Simulation summary

- monoclinic Cl2 Cs3 F6 W1 (C2/m): r2SCAN+U energy above hull 52 meV/atom, density 3.57 g/cm³
- monoclinic As1 Ba2 Bi1 Zn1 (P2₁/m): r2SCAN+rVV10 vibrational free energy (50 K) 16 meV/atom, vibrational free energy (100 K) 8 meV/atom, vibrational free energy (200 K) -24 meV/atom, vibrational free energy (298 K) -68 meV/atom, vibrational free energy (600 K) -246 meV/atom, vibrational free energy (1000 K) -543 meV/atom
- triclinic C₉H₁₁CdClN₆O (P-1): r2SCAN+SOC valence spin splitting 0.00 meV, valence spin splitting coefficient α 0.00 eV Å, conduction spin splitting 0.00 meV, conduction spin splitting coefficient α 0.00 eV Å
- monoclinic Ba2 Ge1 Pt2 (C2/c): r2SCAN meta-GGA colour CIELAB (L*) 76, colour CIELAB (a*) -2, colour CIELAB (b*) 7, colour CIELAB (C*) 8
- hexagonal Co1 Li8 O6 (P6₃cm): r2SCAN+U energy above hull 26 meV/atom, density 2.51 g/cm³
- cubic BaZrO3 (Pm-3m): r2SCAN meta-GGA static permittivity 54.3 [measured: static permittivity = 40 (cubic perovskite, ceramic, 10 K, dielectric spectroscopy)]
- K2SiAs2 (Ibam): r2SCAN+rVV10 rms displacement along one axis at 0 K (K) 0.067 Å, rms displacement along one axis at 0 K (Si) 0.051 Å, rms displacement along one axis at 0 K (As) 0.048 Å
- hexagonal N4 Sr1 Zr3 (P6₃/mmc): r2SCAN meta-GGA resistivity times mean free path along worst axis 27.1 ×10⁻¹⁶ Ω m²
- rhombohedral Cl6 In2 La1 Rb1 (R3): DFT (PBEsol) lowest optical phonon at the zone centre (negative if imaginary) 42.20 cm⁻¹, mean electronic relative permittivity 3.319, long-wavelength refractive index (mean over directions) 1.822, birefringence (extraordinary less ordinary index) -0.031
- orthorhombic K1 Na1 S1 (Pnma), N(S): r2SCAN with HSE06 band edges zero phonon line (hole capture at charge -1) 2.86 eV, relaxation energy (hole capture at charge -1) 0.63 eV, mean phonon energy (hole capture at charge -1) 27 meV, lower bound on the Huang Rhys factor (hole capture at charge -1) 23.8, classical barrier to nonradiative capture (hole capture at charge -1) 1.95 eV, emission peak if radiative (hole capture at charge -1) 2.22 eV
- orthorhombic Mg1 O3 Sn2 (Pnma), Sn(Mg), Δμ at the growth limit of lowest defect ΔHf: r2SCAN with HSE06 band edges formation energy with Fermi level at valence band top (charge 0) 1.36 eV, formation energy with Fermi level at valence band top (charge -1) 3.30 eV, formation energy with Fermi level at valence band top (charge -2) 4.51 eV, formation energy with Fermi level at valence band top (charge -3) 6.50 eV, formation energy with Fermi level at valence band top (charge -4) 8.60 eV
- triclinic H1 Na1 O9 Si3 Sr2 (P-1): TASK calculated excess of the least direct gap over the band gap in TASK 0.02 eV
- tetragonal Al1 Cu1 Rh2 (P4/mmm): TM energy of formation -0.52 eV per atom
- InAl2BP4 (Cm), neutral P vacancy (site 3 of 4), 32-atom cell: DFT (PBEsol) (remark: doubtful) net spin moment of the cell 0.973 μB
- La2AgAuSi2 (P-6m2): r2SCAN meta-GGA interband ε2 (3 eV) 12, interband ε2 (5 eV) 8.4
- Li4In2Al2Se3S5 (P1): DFT (PBEsol) calculated band gap 2.52 eV
- Cs2NbBr4I2 (I4/mmm): r2SCAN meta-GGA density 4.451 g/cm³, mean distance to the nearest neighbour 2.934 Å, lattice constant a 7.941 Å, lattice constant c 11.03 Å, mean distance from the Cs site to its 12 nearest neighbours 3.952 Å
- tetragonal Au4 Cu1 Mg2 (I4/mmm): r2SCAN meta-GGA mean Bader basin volume (Mg) 5.7 Å³, mean Bader basin volume (Cu) 13.4 Å³, mean Bader basin volume (Au) 24.7 Å³
- tetragonal Cd4 Hf1 Ir5 (P4/mmm): r2SCAN meta-GGA volume 16.8 Å³ per atom
- orthorhombic Co1 Li5 N3 (Imm2), neutral Va(N): r2SCAN meta-GGA change of the net moment by a vacancy 1 μB
- orthorhombic C1 Fe2 Si1 U1 (Cmcm): r2SCAN meta-GGA largest atomic moment 1.87 μB, magnetisation 0.00 T, size of the spin polarisation at Fermi level 0.00 %, lead of parallel spins over the best other order -32 meV per magnetic atom
- cubic C1 N3 Ti4 (Pm-3m): r2SCAN meta-GGA shear modulus 211 GPa, Young's modulus 509 GPa
- diamond cubic Si, Va(Si)–S(Si): HSE06 hybrid DFT binding energy (positive if they attract) (S_Si(+1) + v_Si(0) → S_Si–v_Si(+1)) 2.58 eV, binding energy (positive if they attract) (S_Si(+1) + v_Si(-1) → S_Si–v_Si(0)) 2.73 eV, binding energy (positive if they attract) (S_Si(0) + v_Si(-1) → S_Si–v_Si(-1)) 2.58 eV
- tetragonal Ag8 Al4 La1 (I4/mmm): r2SCAN meta-GGA elastic constant (C11) 171 GPa, elastic constant (C12) 68.3 GPa, elastic constant (C13) 58.0 GPa, elastic constant (C33) 161 GPa, elastic constant (C44) 17.6 GPa, elastic constant (C66) 29.6 GPa
- monoclinic Au1 F4 Li1 (C2/c), Va(Li): r2SCAN with HSE06 band edges (remark: further charges may be stable) emission width at 300 K (electron capture at charge 0) 0.57 eV
- trigonal Ba1 Ga2 Pt2 Sr1 (P-3m1): r2SCAN meta-GGA electrons per atom (filled shells, Ga 4p) 2.4, band centre from the Fermi level (filled shells, Ga 4p) -2.66 eV
- ZrFe5B2 (Immm): r2SCAN meta-GGA electrons per atom (filled shells, Zr 4d) 3.1, band centre from the Fermi level (filled shells, Zr 4d) -2.66 eV, electrons per atom (filled shells, Fe 3d) 6.7, band centre from the Fermi level (filled shells, Fe 3d) -2.82 eV, electrons per atom (filled shells, B 2p) 2.8, band centre from the Fermi level (filled shells, B 2p) -3.98 eV
- monoclinic Ge5 Pt2 (C2/c): r2SCAN meta-GGA reflectance (450 nm) 57 %, reflectance (550 nm) 58 %, reflectance (633 nm) 59 %, reflectance (650 nm) 58 %
- tetragonal Ca1 Ni1 Si2 Zn1 (I-4m2): r2SCAN meta-GGA unscreened plasma energy of free electrons 4.91 eV, least unscreened plasma energy over polarisations 4.80 eV, lowest plasmon 15.73 eV, sunlight absorbed by an opaque piece 48 %, daylight through a 10 nm film 35 %, width of hyperbolic range 0.00 eV
- Sr3RuO6 (P21/c): r2SCAN meta-GGA mean Bader charge (Sr) 1.61 e, mean Bader charge (Ru) 2.28 e, mean Bader charge (O) -1.18 e
- Cu3Sn4 (C2/m): r2SCAN meta-GGA interband ε2 (3 eV) 11, interband ε2 (5 eV) 5.1
- rhombohedral Be3 Cd1 S3 Te1 (R3m): HSEsol calculated band gap 2.10 eV